DFT results

K3YF6 (potassium hexafluoroyttrate) (P2_1/c, monoclinic)
functional: r²SCAN
volume per atom: 18 Å3/atom

CsAu(IO3)4 (P1, triclinic)
functional: r²SCAN
volumetric mass density: 5.27 g cm⁻³
formation energy with respect to competing phases: 10 meV atom⁻¹
cohesive energy of the solid: 2.85 eV per atom

α-molybdenum diboride (P6/mmm, hexagonal), at 4 GPa
functional: GGA-PBEsol
dilatation ΔV/V: -1.208 %

zinc-blende ZnSe (F-43m)
functional: GGA-PBEsol
lattice constant a: 5.630 Å
volumetric mass density: 5.374 g cm⁻³
mean NN distance: 2.438 Å
shortest center-to-vertex distance in the Zn coordination polyhedron: 2.438 Å
distance from Zn to its farthest first-shell neighbor: 2.438 Å
experiment: a = 5.667 Å (cubic), density = 5.27 g/cm³ (300 K)

RbCl5 (Fmm2, orthorhombic)
functional: r²SCAN
volumetric mass density: 2.24 g cm⁻³
formation energy with respect to competing phases: 28 meV atom⁻¹
cohesive energy of the solid: 2.03 eV per atom

ZnInGeN3 (P21)
functional: r²SCAN
volumetric mass density: 6.44 g cm⁻³
formation energy with respect to competing phases: 44 meV atom⁻¹
cohesive energy of the solid: 3.90 eV per atom

Ba2BiNbO6 (Fm-3m, cubic)
functional: HSE
computed Eg: 3.2 eV
experiment: Ba2BiNbO6 (double perovskite, R-3): band gap = 2.8 eV (film, 300 K, UV-vis-NIR absorption)

LiSi (lithium monosilicide) (I4_1/a, tetragonal)
functional: HSE
computed direct gap Eg^dir: 0.87 eV